HSE06 run on CuAu-type In0.5Ga0.5As, Si–vacancy defect pair (Si_In–V_In), ordered alloy phase (remark: v_In can rearrange into a lower defect) finished: binding energy (positive if they attract) (Fermi level at the valence band's top) = 0.22 eV, binding energy (positive if they attract) (Fermi level at mid-gap) = 0.44 eV, binding energy (positive if they attract) (Fermi level at the conduction band's bottom) = 0.74 eV, binding energy (positive if they attract) (between neutral defects) = 0.85 eV
PET-OMat-S (machine-learned potential) run on CrSi2 [P6_422, no. 181] finished: volume = 11.9 Å³ per atom; vs measured: volume = 12.02 Å³/atom (diffraction)